Calculated properties

1. NbMnGa2 (space group P4/mmm): r²SCAN largest sphere-integrated spin magnetic moment 3.64 μ_B
2. orthorhombic La3GaOS5 (space group Pnma, orthorhombic): HSEsol enthalpy of formation -2.32 eV per atom
3. rhombohedral Na3NiCo3O8 (space group R-3m, rhombohedral): r2SCAN+U shifted to the HSE06 gap index of refraction at 589 nm for light polarized perpendicular to the c-axis 2.62, refractive index at 589 nm for light polarized along c 2.17
4. Sc3Fe7B2 (space group R-3m), (10-14) surface: r²SCAN γ_surf 2.42 J/m²
5. orthorhombic Ca3Zn9Al2 (0 1 1) surface (space group Immm, orthorhombic), terminated by Zn over Zn and CaZnAl: r²SCAN workfunction 3.90 eV
6. orthorhombic potassium thioantimonate: r2SCAN+rVV10 enthalpy of formation -1.08 eV per atom
7. rhombohedral La5Zr3N8 (space group R-3m, rhombohedral): r²SCAN width of the photon-energy range with hyperbolic dispersion 0.00 eV, mean imaginary dielectric constant ε₂ due to interband transitions at wavelengths of 800 to 2500 nm 3.9
8. tetragonal BaMgPd (space group P4/nmm, tetragonal): r²SCAN G-modulus 13.8 GPa, Young's modulus E 34.7 GPa, Poisson coefficient 0.26, mass density 5.20 g/cc, hydrostatic bulk modulus 21.5 GPa, universal anisotropic index 1.5
9. monoclinic C6H12ClCuNO5 (space group Cc, monoclinic): r2SCAN+rVV10 N 2p orbital occupancy per atom 3.7, normalized first moment of the occupied N 2p projected density of states about the VBM -5.66 eV, H 1s orbital occupancy per atom 0.6, normalized first moment of the occupied H 1s projected density of states about the VBM -5.71 eV, Cu 3d orbital occupancy per atom 9.3, normalized first moment of the occupied Cu 3d projected density of states about the VBM -1.97 eV
10. tetragonal CsRbH2Cl4 (space group I422, tetragonal): PBEsol+D3 volume per atom 26.9 Å³ per atom
11. orthorhombic B3AlP3As (space group Pmm2, orthorhombic): PET-OMat-S (machine-learned potential) elastic Debye temperature θD 689.2 K
12. orthorhombic La7Ru3 (space group Pnma, orthorhombic): r²SCAN ⟨q_Bader⟩(La) 0.86 e, ⟨q_Bader⟩(Ru) -2.01 e
13. rhombohedral Zr4WC5 (space group R-3m, rhombohedral): r²SCAN (remark: metallic, and in good metals electrons carry most of the heat) Pugh's ratio B/G 1.40, longitudinal wave velocity 7.88 km s⁻¹, transverse sound velocity 4.77 km s⁻¹, Debye velocity 5.27 km s⁻¹, Debye temperature 678 K, lower limit of lattice thermal conductivity 1.8 W m⁻¹ K⁻¹
14. Nb2Co5Ir (space group Amm2): r²SCAN volume per atom 12.7 Å³ per atom
15. Pt12ZnIn3 (space group P4/mmm): r²SCAN volume per atom 15.8 Å³ per atom
16. hexagonal LiGaGe (space group P63mc, hexagonal): r²SCAN volume per atom 17.1 Å³ per atom; vs measured: volume = 17.07 Å³/atom (diffraction)
17. rhombohedral barium cyanamide (BaCN2) (space group R-3c, rhombohedral), B_C center, 1 in 12: r²SCAN energy of substitution 1.03 eV
18. rhombohedral TiVMo2O6 (space group R3, rhombohedral), +3.6% biaxial strain in the (0001) plane: vdW-DF-C09 (remark: doubtful: the cells may be in different spin or electronic states, so their differences needn't come from the stated change) electronic DOS in a window of about ±0.2 eV centered on the Fermi energy 0.810 states/eV per atom, spin polarization near EF 22.89 %, maximum site-projected spin moment 1.409 μ_B
19. orthorhombic Ga2Al4O8(O2) (space group Pnnm, orthorhombic): r²SCAN ⟨q_Bader⟩(Ga) 1.97 e, ⟨q_Bader⟩(Al) 2.58 e, ⟨q_Bader⟩(O) -1.43 e
20. tetragonal Sc2GaSi2 (space group P4/mbm, tetragonal): r²SCAN basal-plane resistivity due to electron-phonon scattering at room temperature 26.08 μΩ·cm, phonon resistivity ρph parallel to c at room temperature 26.82 μΩ·cm, electron-phonon interaction constant lambda 0.302, electron mean free path λ (300 K) 8.242 nm
21. rhombohedral BiTa3(PO4)6 (space group R3, rhombohedral): r²SCAN computed bandgap energy 3.63 eV
22. monoclinic ScSbSe2 (space group P21/m, monoclinic): r2SCAN+rVV10 magnetic moment 0.00 Bohr magnetons per atom
23. monoclinic bismuth oxyselenide (Bi2O2Se) (space group C2/c, monoclinic), V_Se center, in the growth that favours it most: r2SCAN+rVV10 with HSE06 band edges (remark: further charges may be stable; From another starting structure this defect rearranged the whole cell, so a lower form exists, its energies are upper limits, and its levels may be wrong) formation energy for EF in the middle of the band gap -0.13 eV
24. Bi4As2Te3 (space group P-3m1): r2SCAN+D4 mass density 8.05 g/cc, signed distance to the hull of all other phases (positive above) 28 meV atom⁻¹
25. tetragonal HfTiN2 (space group P4/mmm, tetragonal), V_Ti (q = 0) center, Ti-rich: r²SCAN formation energy E_f 1.81 eV
26. Ba2FeS3 (space group Pnma): r²SCAN T_MFA 109 K, Weiss temperature -115 K, energy width of the spin-wave spectrum 16 meV, maximum spin wave speed c_max 9.0 km s⁻¹, lowest magnon propagation speed 1.6 km s⁻¹
27. trigonal KLaCdBr6 (space group P-31c, trigonal): HSE06 computed lowest direct bandgap 4.77 eV, computed SOC-corrected band gap 4.63 eV, computed SOC-corrected minimum direct gap 4.63 eV
28. Zn3MnO4 (space group I-42m): r2SCAN+U Néel temperature TN 3.4 K, T_MFA 9.0 K, Weiss temperature -0.48 K, energy width of the spin-wave spectrum 1.4 meV, maximum spin wave speed c_max 0.38 km s⁻¹
29. orthorhombic Y3AlO6 (0 1 0) surface (space group Cmc21, orthorhombic), terminated by 2 O over O, from the bulk band edges: r²SCAN surface electron affinity (EA) 2.09 eV
30. tetragonal RhAu2Zn3 (1 1 0) surface (space group P4/mmm, tetragonal), 4.3 Å film: r²SCAN (remark: doubtful) workfunction 4.68 eV
31. YVO3 (space group Imma): r2SCAN+U largest sphere-integrated spin magnetic moment 1.50 μ_B, total energy of the lowest non-AM ordering minus that of the lowest AM ordering -44 meV per magnetic atom; vs measured: YVO3 (distorted perovskite, below 71 K, Pnma): ordered moment = 1.6 μB (for V, neutron scattering)
32. tetragonal K2ZnSnSe4 (space group I-42m, tetragonal): r2SCAN+rVV10 volume per atom 26.7 Å³ per atom